AgZn contact on ZnO(0001)
functional: r2SCAN with HSE06 band edges
remark: this method failed its lab check
Φ_Bn: -0.14 eV
Φ_Bp: 2.63 eV

CsTl2ClF2 (P21/m)
functional: r2SCAN+rVV10
formation energy per atom: -1.99 eV/atom

Mn2Fe4Ni (R-3m)
functional: MACE-MPA-0 (machine-learned potential)
remark: without LO-TO splitting
highest Γ-point phonon frequency: 210 cm⁻¹

SrInAsO (#186)
functional: DFT-r2SCAN
electron effective mass: 0.15 mₑ

CaLa3Bi2 intermetallic (#115)
functional: r2SCAN+rVV10
occupation n_5d per La atom: 2.3
normalized first moment of the occupied La 5d projected density of states about E_F: -1.54 eV
occupation n_4f per La atom: 0.1
normalized first moment of the occupied La 4f projected density of states about E_F: -1.38 eV
occupation n_6s per Bi atom: 1.6
normalized first moment of the occupied Bi 6s projected density of states about E_F: -10.93 eV

lanthanum iridium zinc antimonide (La2Ir4ZnSb3) (#115)
functional: DFT-r2SCAN
modulus of the zinc nuclear quadrupole coupling e²Qq/h: 0.895 MHz
highest NQR transition frequency for Zn: 0.268 MHz

ordered Ga2SiTe0.5Se0.5 (#82)
functional: DFT-HSE06
calculated band gap: 1.29 eV

NbVFe (Imma)
functional: DFT-r2SCAN
lightness (L*): 83
a* value: -3
b* value: 4
C* (CIELAB color): 5

thallium gold sulfide (Tl2Au4S3) (#59)
functional: DFT-r2SCAN
occupied S 3p band center relative to the valence band maximum: -3.27 eV

Ni2Ga3 contact on diamond(111)
functional: DFT-r2SCAN
interfacial energy σ: 3.85 J m⁻²

palladium tin telluride (Pd3SnTe) (#59)
functional: r2SCAN+rVV10
calculated SOC-corrected band gap: 0.00 eV

EuTiO3 (Pm-3m)
functional: r2SCANh
volume per atom: 11.8 A^3/atom
experimental value: volume = 11.91 Å³/atom (diffraction)

Pbcn FeAl3Si2(001) on P4/nmm BaHfN2(001)
functional: r2SCAN+rVV10
smallest cross-interface atomic separation: 1.87 angstrom
interface dipole potential step ΔV: 4.19 eV

Ni5GeB2 (#140)
functional: DFT-r2SCAN
volume per atom: 9.7 A^3/atom

CaMnO3 (R-3)
functional: r2SCAN+U
Neel temperature: 54 K
molecular-field ordering temperature: 101 K
Θ_CW: -75 K
total magnon bandwidth W_mag: 18 meV
spin-wave velocity along the fastest direction: 5.9 km s⁻¹
velocity of the slowest spin waves: 1.5 km s⁻¹
experimental value: CaMnO3 (perovskite, Pnma): Néel temperature = 123 K

strontium calcium rhodium oxide (SrCa2Rh3O8) (#160)
functional: DFT-r2SCAN
calculated band gap: 0.00 eV

Ba2Pa2O7 (Imma)
functional: DFT-r2SCAN
mean net atomic charge of Ba from Bader analysis: 1.61 e
mean net atomic charge of Pa from Bader analysis: 2.95 e
mean net atomic charge of O from Bader analysis: -1.30 e

wolframite-type InVO4 (P2/c), interstitial O
functional: r2SCAN with HSE06 band edges
FWHM at 300 K of the luminescence from electron capture by a centre of charge +1: 0.61 eV

Ba7Ti(BO3)6 (#148), for T = 300 K
functional: DFT-r2SCAN
frequency at 50% cumulative lattice thermal conductivity: 38 cm⁻¹
frequency at 90% cumulative lattice thermal conductivity: 166 cm⁻¹

lanthanum yttrium rhodium boride (LaYRh6B4) (#47)
functional: DFT-r2SCAN
plasma energy ħω_p: 4.48 eV
RMS Fermi velocity: 4.97 ×10⁵ m/s
resistivity–mean free path product (ρλ): 13.2 ×10⁻¹⁶ Ω m²
minimum plasma frequency: 2.59 eV
Drude plasma energy (maximum over directions): 6.79 eV
product of bulk resistivity and mean free path (ρ_0λ) along the optimal axis: 6.15 ×10⁻¹⁶ Ω m²

lanthanum palladium phosphide (LaPd5P) (#123)
functional: DFT-r2SCAN
shortest Pd–P distance: 2.47 angstrom
shortest La–Pd distance: 2.89 angstrom

Ti5WMn6 intermetallic (#65)
functional: DFT-r2SCAN
mean net atomic charge of Ti from Bader analysis: 1.18 e
mean net atomic charge of W from Bader analysis: -0.38 e
mean net atomic charge of Mn from Bader analysis: -0.92 e

ordered SrSe0.75S0.25 (#123)
functional: r2SCAN+rVV10
volume per atom: 29.6 A^3/atom

CaRh6SiSb3 (#187)
functional: DFT-r2SCAN
real part of the dielectric function at 633 nm: 4.1
imaginary part of the dielectric constant at a wavelength of 633 nm: 19

hexagonal perovskite Ba5Ta4O15
functional: DFT-HSE06
calculated band gap: 4.64 eV
experimental value: band gap = 3.98 eV (powder, UV-vis diffuse reflectance)

InCoSb (F-43m)
functional: DFT-r2SCAN
density: 8.440 g/cm3
average nearest-neighbor distance ⟨d_NN⟩: 2.663 angstrom
length of lattice vector a: 6.150 angstrom
mean distance between the cobalt site and the 8 closest atoms: 2.663 angstrom

hafnium palladium antimonide (Hf2PdSb3) (#115)
functional: DFT-r2SCAN
formation energy per atom: -0.54 eV/atom

amorphous Si3N4/GaN(0001) interface
functional: r2SCAN with hybrid band edges
remark: a learned potential made the glass; this method failed its lab check
valence band offset (VBO, hole barrier): 0.37 eV
E_c(Si3N4) − E_v(GaN): 4.68 eV
experimental value: the interface of GaN with Si3N4: valence band offset = 0.6 eV (Si3N4's edge is the higher, MBE film, in situ XPS)

C9H14N2O6 (#4)
functional: DFT-HSE06
calculated minimum direct band gap: 5.75 eV
calculated SOC-corrected band gap: 5.75 eV

MgGeAl2In2Se8 (#8)
functional: MACE-MPA-0 (machine-learned potential)
formation energy per atom: -0.64 eV/atom

scandium copper selenide (Sc3CuSe) (#12)
functional: DFT-r2SCAN
plasma energy ħω_p: 1.72 eV
RMS Fermi velocity: 2.19 ×10⁵ m/s
resistivity–mean free path product (ρλ): 38.8 ×10⁻¹⁶ Ω m²
minimum plasma frequency: 1.16 eV
Drude plasma energy (maximum over directions): 2.42 eV
product of bulk resistivity and mean free path (ρ_0λ) along the optimal axis: 21.1 ×10⁻¹⁶ Ω m²

orthorhombic scandium tungstate
functional: r2SCANh
calculated minimum direct band gap: 5.64 eV
density: 4.45 g/cm3
formation energy with respect to competing phases: -12 meV/atom
experimental value: density = 4440 kg/m³